1. Ti3VW (No. 2): r2SCAN meta-GGA d_NN(V–W) 2.61 Å, d_NN(Ti–V) 2.66 Å, d_NN(Ti–W) 2.69 Å
2. rhombohedral tetracesium lead hexabromide, geometry from r2SCAN plus rVV10 nonlocal correlation: DD-r2SCANH with spin-orbit coupling calculated E_gap 5.3 eV; vs experimental value: optical gap 3.9 eV (Pb2+ A-band transition energy)
3. MgMnPd6 (I4mm): PET-OMat-S (machine-learned potential) lowest ω_opt(Γ) (< 0 if imaginary) 91.29 cm⁻¹
4. Tm4B3C4 (No. 2), (-111) surface: r2SCAN meta-GGA work function φ 3.0 eV
5. Mg2NiTa2O8 (No. 15): r2SCAN+U Ta a-axis RMS displacement at 298 K 0.060 Å, root-mean-square displacement of tantalum atoms along b at 298 K 0.060 Å, rms thermal displacement of Ta atoms parallel to c at 298 K 0.057 Å, O a-axis RMS displacement at 298 K 0.077 Å, root-mean-square displacement of oxygen atoms along b at 298 K 0.074 Å, rms thermal displacement of O atoms parallel to c at 298 K 0.073 Å
6. CaCuGeSi2 (No. 107): r2SCAN meta-GGA ρλ figure of merit for c-axis transport 61.86 10⁻¹⁶ Ω m²
7. spinel zinc gallium oxide (No. 227), point defect Ga_Zn, in the growth environment that most promotes this defect: r2SCAN with HSE06 band edges (remark: further charges may be stable) formation energy at the VBM for charge state +1 -3.74 eV, formation energy at the VBM for charge state 0 0.63 eV
8. ScGeSe3 (No. 36): HSE06 + SOC Seebeck coefficient at zero doping and 300 K with 1/τ(E) ∝ DOS(E) 0 μV/K, Seebeck coefficient at zero doping and 600 K with 1/τ(E) ∝ DOS(E) -4 μV/K, Seebeck coefficient at zero doping and 900 K with 1/τ(E) ∝ DOS(E) -8 μV/K
9. Ac2MnFeO6 (No. 65): r2SCAN+U E above hull 33 meV per atom, density 8.71 g/cm³, heat of formation with spin-orbit effects included -2.896 eV per atom
10. NpAl3 (No. 221), 237Np Mössbauer spectroscopy: r2SCAN meta-GGA chemical isomer shift of neptunium with respect to NpAl2 0.00 mm/s
11. FrSeH (No. 87): r2SCAN+rVV10 d_NN(H–Se) 1.48 Å, d_NN(Fr–Se) 3.80 Å
12. Fr2LiBiBr6 (No. 225): r2SCAN+rVV10 highest phonon frequency ω_max 243 cm⁻¹, frequency of the uppermost LO branch as q → 0 236 cm⁻¹, DOS-weighted average phonon frequency ω_av 84 cm⁻¹, Debye temperature from the mean lattice vibrational frequency 162 K, largest gap in the phonon spectrum 37 cm⁻¹, zero-point vibrational energy 15.7 meV per atom
13. CaLa2Zn6 (No. 191): r2SCAN meta-GGA calculated E_gap 0.0 eV
14. NiSi3P4 (No. 121), free carriers (electrons): HSE06 + SOC largest ratio of power factor to scattering time at 300 K 18 ×10¹⁰ W/(m K² s), largest ratio of power factor to scattering time at 600 K 46 ×10¹⁰ W/(m K² s), largest ratio of power factor to scattering time at 900 K 85 ×10¹⁰ W/(m K² s)
15. SrZnF4 (No. 88), point defect O_F: r2SCAN with HSE06 band edges (2+/+) thermodynamic transition level below the conduction band edge 6.52 eV, (+/0) thermodynamic transition level above the valence band edge 1.78 eV, donor ionization energy (+/0) 5.82 eV, acceptor ionization energy (0/-) 3.52 eV, (0/-) thermodynamic transition level below the conduction band edge 4.08 eV
16. CdGeAs2(101) [I-42d]/C(110) [Fd-3m]: r2SCAN+rVV10 shortest film–substrate distance 2.03 Å
17. SmYS2Cl2 (No. 25): r2SCAN+rVV10 atomic volume 27 Å^3/atom
18. TiSi2(010) [Fddd]/ThOTe(001) [P4/nmm]: r2SCAN+rVV10 shortest film–substrate distance 2.78 Å, dipole-induced potential shift at the interface -0.18 eV
19. CaBi2O4 (C2/m), O vacancy, site 4i at 0.37 0 0.04: r2SCAN with HSE06 band edges unpaired electron count at charge +2 0.00, unpaired electron count at charge +1 1, unpaired electron count at charge 0 0.00
20. MgCuP (Pnma): r2SCAN + SOC (remark: The undoped crystal's own electrons and holes change the coefficient by 10 μV/K or more up to 10¹⁸ per cm³ at 300 K, up to 10¹⁹ at 600 K and up to 10²⁰ at 900 K, and the second set's often at heavier doping and lower temperature too. Those values, of which some even have their sign reversed, hang on the gap, and on giving electrons and holes the same relaxation time. r2SCAN usually makes a gap too narrow. HSE06 gives these bands a gap of 0.50 eV) S (undoped, 300 K) 12 μV/K, S (undoped, 600 K) -3 μV/K, S (undoped, 900 K) -10 μV/K
21. 2H delafossite YCuO2, point defect V_O: r2SCAN with HSE06 band edges (remark: further charges may be stable) ZPL position for electron capture by a center of charge +1 2.61 eV, Franck-Condon shift d_FC for capture of an electron by a center of charge +1 0.79 eV, average phonon energy ⟨ħω⟩ for electron trapping at a defect of charge +1 33 meV, S (Huang–Rhys, lower bound) for e⁻ capture at q = +1 23.8, classical nonradiative multiphonon (NMP) barrier for electron capture in charge state +1 1.05 eV, peak photon energy emitted if electron capture by the +1 charge state is radiative 1.82 eV
22. Ni3Ga2Ge (No. 71): r2SCAN meta-GGA atomic volume 14 Å^3/atom
23. C36H34O4 (No. 2): r2SCAN+rVV10 effective mass of electrons 1.40 m_0
24. TiTaRhIr (No. 119): r2SCAN meta-GGA Ti 3d PDOS at E_F (states/eV/Ti atom) 1.20, Ta 5d PDOS at E_F (states/eV/Ta atom) 0.85, Rh 4d PDOS at E_F (states/eV/Rh atom) 0.51, Ir 5d PDOS at E_F (states/eV/Ir atom) 0.29